Computed values

* LaAuGe in No. 186, (0001) plane strained biaxially by +0.75%: r2SCAN volume 24.1 Å³ per atom [measured: unstrained LaAuGe (P63mc): volume 23.45 Å³/atom (diffraction)]
* Ba$_{5}$Ta$_{4}$O$_{15}$ in No. 164: G0W0 with the Bethe-Salpeter equation (from r2SCAN) calculated optical gap by G0W0 and the Bethe-Salpeter equation 4.53 eV, energy of the lowest direct exciton by G0W0 and the Bethe-Salpeter equation 4.56 eV, calculated binding energy of the exciton that the optical gap counts 0.56 eV [measured: band gap 4.5 eV (powder, diffuse reflectance)]
* Y$_{3}$Tc$_{3}$Ga$_{8}$ in No. 71: r2SCAN calculated band gap 0.00 eV
* Cr3NbO8 in P21/c: r2SCAN+U volume 10.2 Å³ per atom
* AlSeBr in No. 62: HSE06+D3 volume 26.8 Å³ per atom
* Pr$_{4}$O$_{5}$Se in No. 8: r2SCAN (remark: without LO-TO splitting) top optical phonon 512 cm⁻¹
* CrO2 in Pnma: PBEsol+DMFT at 600 K magnetic ions' share of the states at the poorer edge of the gap by DMFT, taken as 0 if there is no gap or a wide band sets it 0.0 %, mean lasting moment of the Cr atoms by DMFT 1.9 μB
* SmSI in No. 166: HSE06 (remark: 4f levels left out) calculated least direct gap 3.56 eV
* Rb$_{2}$B$_{2}$Se$_{7}$ in No. 15: r2SCAN+rVV10 (remark: without LO-TO splitting) top optical phonon 662 cm⁻¹
* NaNCO in No. 160, (0001) plane strained biaxially by +2.4%: WC energy relative to the unstrained cell 1.358 meV/atom, mean in-plane stress, positive in tension 0.815 GPa
* gallium nitride (GaN), (11$\bar{2}$0)-plane biaxial strain: +1.6%, cell clamped out of plane: PBEsol static permittivity 11.0 [measured: unstrained GaN (2H, P63mc): static permittivity 8.9]
* InAl$_{3}$P$_{4}$ in No. 115, constrained to the InGa$_{3}$P$_{4}$ lattice: HSE06 calculated smallest direct gap 2.269 eV